With PET-OMat-S (machine-learned potential), we obtain for orthorhombic Ag₃CuNb₆ in Amm2, orthorhombic a bulk elastic modulus of 143 GPa.
With r2SCAN+rVV10, we obtain for rhombohedral Ti₂Cs₂S₉ in R3, rhombohedral a bulk elastic modulus of 19 GPa.
With r2SCAN, we obtain for tetragonal AlPt₄Y₂Si₃ in P4̄m2, tetragonal a bulk elastic modulus of 161 GPa.
Calculations on HfTiCSe in P63mc with r2SCAN yield a bulk elastic modulus of 167 GPa.
Calculations on CoSn3 in I41/acd with r2SCAN yield a bulk elastic modulus of 54 GPa.
With r2SCAN, we obtain for BaCa(CO3)2 in P21/m a bulk elastic modulus of 64 GPa. In the lab, it shows a bulk modulus of 57 GPa (barytocalcite, monoclinic, single crystal, 300 K, high-pressure single-crystal and powder XRD).
Calculations on Rh7B3 in P63mc with r2SCAN yield a bulk elastic modulus of 258 GPa.
With r2SCAN, we obtain for monoclinic Ga₄Y₃Ge₂ in C2/m, monoclinic a bulk elastic modulus of 78 GPa.
With r2SCAN, we obtain for monoclinic Mg₃SeS₂ in Cc, monoclinic a bulk elastic modulus of 56 GPa.
With r2SCAN, we obtain for monoclinic GaZnCuS₃ in P2₁, monoclinic a bulk elastic modulus of 82 GPa.
With r2SCAN, we obtain for monoclinic BiSrKTeO₆ in Pc, monoclinic a bulk elastic modulus of 124 GPa.
With r2SCAN+U+rVV10, we obtain for monoclinic FeP₅O₁₅ in P2₁/m, monoclinic a bulk elastic modulus of 31 GPa.
Calculations on VW6Cr in Cmmm with r2SCAN yield a bulk elastic modulus of 298 GPa.
With EAM (force field), we obtain for tetragonal AgPt₂ in I4/mmm, tetragonal a bulk elastic modulus of 181 GPa.
Calculations on orthorhombic YSe₃ in Cmcm, orthorhombic with r2SCAN+rVV10 yield a bulk elastic modulus of 56 GPa.
Calculations on tetragonal Al₂Rh₂NiMnTi₂ in P4̄m2, tetragonal with r2SCAN yield a bulk elastic modulus of 200 GPa.
With r2SCAN+rVV10, we obtain for tetragonal BiInCoLa₂ in P4/mmm, tetragonal a bulk elastic modulus of 64 GPa.
With r2SCAN, we obtain for tetragonal Ga₅Ni₂Zr in I4/mmm, tetragonal a bulk elastic modulus of 126 GPa.
Calculations on monoclinic K₄Fr₂I₄BrCl in Cm, monoclinic with PET-MAD-S 1.6 (machine-learned potential) yield a bulk elastic modulus of 11 GPa.
Calculations on orthorhombic Cr₃GeC in Cmcm, orthorhombic with r2SCAN yield a bulk elastic modulus of 140 GPa.
With r2SCAN, we obtain for cubic GaCr₄Mo in F4̄3m, cubic a bulk elastic modulus of 240 GPa.
With PET-OMat-S (machine-learned potential), we obtain for tetragonal Al₂CrMnV₄ in P4̄m2, tetragonal (1 + 1 superlattice) a bulk elastic modulus of 145 GPa.
With r2SCAN, we obtain for rhombohedral BiSrBa₃O₆ in R3̄, rhombohedral a bulk elastic modulus of 78 GPa.
With PBEsol, we obtain for SrMgCdP2 in C2/m a bulk elastic modulus of 59 GPa.
With PBEsol, we obtain for tetragonal Al₆RuTi in P4/mmm, tetragonal a bulk elastic modulus of 130 GPa.
With r2SCAN, we obtain for cubic Cr₃P in Pm3̄n, cubic a bulk elastic modulus of 222 GPa.
With r2SCAN, we obtain for monoclinic TiSc₂N₃ in C2/m, monoclinic a bulk elastic modulus of 240 GPa.
Calculations on tetragonal YEu₄Ba in P4/mmm, tetragonal with PBEsol yield a bulk elastic modulus of 17 GPa.
With r2SCAN, we obtain for monoclinic CoNb₂P in P2₁/m, monoclinic a bulk elastic modulus of 225 GPa.
Calculations on LaY4 in I4/m with HSE06 yield a bulk elastic modulus of 35 GPa.
Calculations on tetragonal Sn₄IrRh₃Ca₂ in P4̄m2, tetragonal with r2SCAN yield a bulk elastic modulus of 109 GPa.
With PBEsol, we obtain for trigonal Ir₂RuSi₂ in P3̄m1, trigonal a bulk elastic modulus of 256 GPa.